First-principles data

r2SCAN run on CoNi6Pt5 [Immm] finished: absolute local spin moment on Co including SOC = 2.14 Bohr magnetons, absolute local spin moment on Ni including SOC = 0.91 Bohr magnetons, absolute local spin moment on Pt including SOC = 0.35 Bohr magnetons, spin contribution to the total magnetic moment with SOC = 8.80 μB per formula unit
r2SCAN run on La3Ni2Sn4 [C2/m] finished: second-order elastic constant C11 = 100 GPa, second-order elastic constant C12 = 70.6 GPa, second-order elastic constant C13 = 32.2 GPa, second-order elastic constant C22 = 126 GPa, second-order elastic constant C23 = 43.3 GPa, second-order elastic constant C33 = 131 GPa
HSE06 run on Al3Ni2 [Immm], +2% (100) biaxial strain (remark: doubtful: it relaxed to a cell whose proportions differ from the given one's by over 8%) finished: N(E) within ~0.2 eV of E_F = 0.306 states/eV per atom, strain energy = 3.935 meV per atom, half-trace of the in-plane stress tensor (compression negative) = 2.512 GPa
HSE06+D3(BJ) run on W3VS4Se4 [P3m1] finished: N(E) within ~0.4 eV of E_F = 0.042 states/eV per atom, DOS spin polarization near E_F = 20.16 %, maximum local spin moment = 1.131 Bohr magnetons
HSE06 + SOC run on WAlB MAB phase, hole transport finished: thermoelectric power at room temperature and a carrier density of 1e+18 cm⁻³ = -16 μV K⁻¹, thermoelectric power at room temperature and a carrier density of 1e+19 cm⁻³ = -16 μV K⁻¹, thermoelectric power at room temperature and a carrier density of 1e+20 cm⁻³ = -15 μV K⁻¹, thermoelectric power at room temperature and a carrier density of 1e+21 cm⁻³ = -9 μV K⁻¹
HSE06 run on tetragonal copper gallium diselenide (110) grown on tetragonal InGaP2(112) [zincblende (110)], coincidence cell 2 (remark: not checked against measurements) finished: VBO (CuGaSe2 relative to InGaP2) = 0.14 eV, CBO (CuGaSe2 relative to InGaP2) = -0.28 eV
r2SCAN+rVV10 run on film of orthorhombic Li2PdO2(001) on rhombohedral cadmium chloride (0001) finished: interface separation energy = 0.251 J/m^2, shortest film–substrate distance = 2.75 Å, interface dipole barrier = -0.0511 eV
r2SCAN+rVV10 run on C6H8N2O3S [P21/c] finished: atomic volume = 9.2 Å3/atom; vs lab value: volume = 9.51 Å³/atom (295 K, diffraction)